Crystal; Symmetry; System; Method; Result; expt.
TbKGeS₄; P2₁, monoclinic; at T = 300 K; r2SCAN+rVV10; "lattice thermal conductivity 1.1 W/(m K); isotopically pure lattice thermal conductivity 1.2 W/(m K); lattice thermal conductivity in 100 nm grains 0.89 W/(m K); lattice thermal diffusivity 0.75 mm²/s; isochoric heat capacity 1.52 MJ/(m³ K); heat capacity weighted anharmonic linewidth percent of frequency 3.0"; -
Sn₂Ga₂Ca₃SiO₁₂; I4₁/acd, tetragonal; at T = 600 K; r²SCAN; "lattice thermal conductivity (a) 3.0 W/(m K); lattice thermal conductivity (b) 3.0 W/(m K); lattice thermal conductivity (c) 3.8 W/(m K)"; -
AuAl5S8; F-43m; at 600 K; r²SCAN; "lattice thermal conductivity 1.3 W/(m K); isotopically pure lattice thermal conductivity 1.3 W/(m K); lattice thermal conductivity in 100 nm grains 1.2 W/(m K); lattice thermal diffusivity 0.60 mm²/s; isochoric heat capacity 2.17 MJ/(m³ K); heat capacity weighted anharmonic linewidth percent of frequency 6.0"; -
calcium tantalum oxide (CaTa₂O₆); Pnma, orthorhombic; at T = 600 K; r²SCAN; "lattice thermal conductivity (a) 2.4 W/(m K); lattice thermal conductivity (b) 5.0 W/(m K); lattice thermal conductivity (c) 2.1 W/(m K)"; -
barium nickel vanadium oxide (BaNi₂V₂O₈); R-3, rhombohedral; at T = 300 K; r2SCAN+U; "lattice thermal conductivity (a) 4.4 W/(m K); lattice thermal conductivity (b) 4.4 W/(m K); lattice thermal conductivity (c) 2.0 W/(m K)"; -
magnesium manganese oxide (MgMn₂O₄); Imma, orthorhombic; at T = 600 K; r2SCAN+U; "lattice thermal conductivity 8.1 W/(m K); isotopically pure lattice thermal conductivity 8.2 W/(m K); lattice thermal conductivity in 100 nm grains 6.0 W/(m K); lattice thermal diffusivity 2.3 mm²/s; isochoric heat capacity 3.59 MJ/(m³ K); heat capacity weighted anharmonic linewidth percent of frequency 2.0"; -
rubidium bismuth sulfide (RbBi₃S₅); Pnma, orthorhombic; at T = 300 K; r2SCAN+rVV10; "lattice thermal conductivity 0.84 W/(m K); isotopically pure lattice thermal conductivity 0.84 W/(m K); lattice thermal conductivity in 100 nm grains 0.75 W/(m K); lattice thermal diffusivity 0.59 mm²/s; isochoric heat capacity 1.41 MJ/(m³ K); heat capacity weighted anharmonic linewidth percent of frequency 5.4"; -
zirconium nickel bismuth antimonide (Zr₃Ni₄Bi₂Sb₂); I-42m, tetragonal; at T = 300 K; r²SCAN; "lattice thermal conductivity (a) 6.4 W/(m K); lattice thermal conductivity (b) 6.4 W/(m K); lattice thermal conductivity (c) 5.9 W/(m K)"; -
thallium bismuth sulfide (TlBiS₂); R-3m, rhombohedral; at T = 300 K; r2SCAN+rVV10; "lattice thermal conductivity (a) 1.4 W/(m K); lattice thermal conductivity (b) 1.4 W/(m K); lattice thermal conductivity (c) 1.0 W/(m K)"; thermal conductivity = 0.875 W/(m K) (300 K)
BaMgVF6; P-31c; at 300 K; r2SCAN+U; "lattice thermal conductivity 2.0 W/(m K); isotopically pure lattice thermal conductivity 2.0 W/(m K); lattice thermal conductivity in 100 nm grains 1.7 W/(m K); lattice thermal diffusivity 0.86 mm²/s; isochoric heat capacity 2.28 MJ/(m³ K); heat capacity weighted anharmonic linewidth percent of frequency 4.0"; -
RhOF; Pmmn, orthorhombic; at T = 300 K; r2SCAN+rVV10; "lattice thermal conductivity (a) 140 W/(m K); lattice thermal conductivity (b) 47 W/(m K); lattice thermal conductivity (c) 6.2 W/(m K)"; -
magnesium mercury cadmium selenide (MgHg₂CdSe₄); I-42m, tetragonal; at T = 300 K; r2SCAN+rVV10; "lattice thermal conductivity (a) 0.68 W/(m K); lattice thermal conductivity (b) 0.68 W/(m K); lattice thermal conductivity (c) 0.36 W/(m K)"; -
scandium indium oxide (Sc₂In₄O₉); P-3c1, trigonal; at T = 600 K; r²SCAN; "lattice thermal conductivity 4.9 W/(m K); isotopically pure lattice thermal conductivity 4.9 W/(m K); lattice thermal conductivity in 100 nm grains 3.4 W/(m K); lattice thermal diffusivity 1.6 mm²/s; isochoric heat capacity 3.13 MJ/(m³ K); heat capacity weighted anharmonic linewidth percent of frequency 4.1"; -
barium tungsten oxide (Ba₃W₂O₉); R-3c, rhombohedral; at T = 300 K; r²SCAN; "lattice thermal conductivity 1.5 W/(m K); isotopically pure lattice thermal conductivity 1.5 W/(m K); lattice thermal conductivity in 100 nm grains 1.3 W/(m K); lattice thermal diffusivity 0.68 mm²/s; isochoric heat capacity 2.20 MJ/(m³ K); heat capacity weighted anharmonic linewidth percent of frequency 3.7"; -
Nd2Zr2O7; Fd-3m; at 300 K; r²SCAN; "lattice thermal conductivity 1.7 W/(m K); isotopically pure lattice thermal conductivity 1.8 W/(m K); lattice thermal conductivity in 100 nm grains 1.4 W/(m K); lattice thermal diffusivity 0.73 mm²/s; isochoric heat capacity 2.38 MJ/(m³ K); heat capacity weighted anharmonic linewidth percent of frequency 7.7"; thermal conductivity = 1.6 W/(m K)
Gd₂SiO₄Te; Pbcm, orthorhombic; at T = 300 K; r²SCAN; "lattice thermal conductivity 2.5 W/(m K); isotopically pure lattice thermal conductivity 2.6 W/(m K); lattice thermal conductivity in 100 nm grains 2.1 W/(m K); lattice thermal diffusivity 1.2 mm²/s; isochoric heat capacity 2.10 MJ/(m³ K); heat capacity weighted anharmonic linewidth percent of frequency 1.8"; -
CsPb; I41/acd; at 300 K; r²SCAN; "lattice thermal conductivity (a) 0.19 W/(m K); lattice thermal conductivity (b) 0.19 W/(m K); lattice thermal conductivity (c) 0.19 W/(m K)"; -
Si₂Se; Cmcm, orthorhombic; at T = 600 K; r2SCAN+rVV10; "lattice thermal conductivity 9.2 W/(m K); isotopically pure lattice thermal conductivity 9.4 W/(m K); lattice thermal conductivity in 100 nm grains 6.5 W/(m K); lattice thermal diffusivity 5.3 mm²/s; isochoric heat capacity 1.73 MJ/(m³ K); heat capacity weighted anharmonic linewidth percent of frequency 1.5"; -
Zr₂N₂S; P-3m1, trigonal; at T = 300 K; r²SCAN; "lattice thermal conductivity 16 W/(m K); isotopically pure lattice thermal conductivity 17 W/(m K); lattice thermal conductivity in 100 nm grains 11 W/(m K); lattice thermal diffusivity 7.2 mm²/s; isochoric heat capacity 2.22 MJ/(m³ K); heat capacity weighted anharmonic linewidth percent of frequency 0.93"; -
CuCrSbO6; P42nm; at 600 K; r2SCAN+U; "lattice thermal conductivity (a) 6.3 W/(m K); lattice thermal conductivity (b) 6.3 W/(m K); lattice thermal conductivity (c) 7.1 W/(m K)"; -
barium silver thorium selenide (Ba₂Ag₂ThSe₅); C2/m, monoclinic; at T = 300 K; r2SCAN+rVV10; "lattice thermal conductivity 1.0 W/(m K); isotopically pure lattice thermal conductivity 1.0 W/(m K); lattice thermal conductivity in 100 nm grains 0.80 W/(m K); lattice thermal diffusivity 0.74 mm²/s; isochoric heat capacity 1.41 MJ/(m³ K); heat capacity weighted anharmonic linewidth percent of frequency 3.8"; -
MoEuO₄F; P2₁/c, monoclinic; at T = 600 K; r²SCAN; "lattice thermal conductivity (a) 1.3 W/(m K); lattice thermal conductivity (b) 1.2 W/(m K); lattice thermal conductivity (c) 1.5 W/(m K)"; -
strontium calcium oxide (SrCa₂O₃); P-3m1, trigonal; at T = 600 K; r²SCAN; "lattice thermal conductivity 4.3 W/(m K); isotopically pure lattice thermal conductivity 4.3 W/(m K); lattice thermal conductivity in 100 nm grains 3.4 W/(m K); lattice thermal diffusivity 1.6 mm²/s; isochoric heat capacity 2.68 MJ/(m³ K); heat capacity weighted anharmonic linewidth percent of frequency 5.3"; -
strontium magnesium arsenide (Sr₂MgAs₂); Cmc2₁, orthorhombic; at T = 600 K; r2SCAN+rVV10; "lattice thermal conductivity 1.4 W/(m K); isotopically pure lattice thermal conductivity 1.4 W/(m K); lattice thermal conductivity in 100 nm grains 1.1 W/(m K); lattice thermal diffusivity 0.98 mm²/s; isochoric heat capacity 1.44 MJ/(m³ K); heat capacity weighted anharmonic linewidth percent of frequency 3.0"; -
Sn2TeAt2; R-3m; at 300 K; r2SCAN+rVV10; "lattice thermal conductivity 0.97 W/(m K); isotopically pure lattice thermal conductivity 0.98 W/(m K); lattice thermal conductivity in 100 nm grains 0.79 W/(m K); lattice thermal diffusivity 0.91 mm²/s; isochoric heat capacity 1.07 MJ/(m³ K); heat capacity weighted anharmonic linewidth percent of frequency 6.0"; -
Al₂GeS; I-42d, tetragonal; at T = 600 K; r²SCAN; "lattice thermal conductivity 7.6 W/(m K); isotopically pure lattice thermal conductivity 7.7 W/(m K); lattice thermal conductivity in 100 nm grains 4.2 W/(m K); lattice thermal diffusivity 4.1 mm²/s; isochoric heat capacity 1.83 MJ/(m³ K); heat capacity weighted anharmonic linewidth percent of frequency 1.9"; -
TiAgTeO₆; C2/c, monoclinic; at T = 300 K; r²SCAN; "lattice thermal conductivity 6.6 W/(m K); isotopically pure lattice thermal conductivity 6.6 W/(m K); lattice thermal conductivity in 100 nm grains 4.4 W/(m K); lattice thermal diffusivity 2.6 mm²/s; isochoric heat capacity 2.49 MJ/(m³ K); heat capacity weighted anharmonic linewidth percent of frequency 1.6"; -
wollastonite-type CaGeO₃; -; at T = 300 K; r²SCAN; "lattice thermal conductivity 2.7 W/(m K); isotopically pure lattice thermal conductivity 2.7 W/(m K); lattice thermal conductivity in 100 nm grains 2.0 W/(m K); lattice thermal diffusivity 1.3 mm²/s; isochoric heat capacity 2.16 MJ/(m³ K); heat capacity weighted anharmonic linewidth percent of frequency 3.9"; -
Ta-Mn-Co-Al compound TaMnCoAl; F-43m, cubic; at T = 600 K; r²SCAN; "lattice thermal conductivity 13 W/(m K); isotopically pure lattice thermal conductivity 13 W/(m K); lattice thermal conductivity in 100 nm grains 7.2 W/(m K); lattice thermal diffusivity 4.0 mm²/s; isochoric heat capacity 3.13 MJ/(m³ K); heat capacity weighted anharmonic linewidth percent of frequency 0.95"; -
magnesium zinc sulfide (MgZnS₂); P-4m2, tetragonal; at T = 300 K; r²SCAN; "lattice thermal conductivity (a) 19 W/(m K); lattice thermal conductivity (b) 19 W/(m K); lattice thermal conductivity (c) 15 W/(m K)"; -
barium strontium calcium telluride (Ba₃SrCa₂Te₆); C2/m, monoclinic; at T = 600 K; r2SCAN+rVV10; "lattice thermal conductivity (a) 2.2 W/(m K); lattice thermal conductivity (b) 2.1 W/(m K); lattice thermal conductivity (c) 2.0 W/(m K)"; -
ferrous pseudobrookite (Ti₂FeO₅); -; at T = 300 K; r2SCAN+U; "lattice thermal conductivity (a) 8.3 W/(m K); lattice thermal conductivity (b) 7.5 W/(m K); lattice thermal conductivity (c) 7.4 W/(m K)"; -